We ran r2SCAN+rVV10 on calcite-type cobalt(II) carbonate and found that its mean atomic volume is 9.1 Å³/atom. Experimentally, it has a volume of 9.37 Å³/atom (diffraction).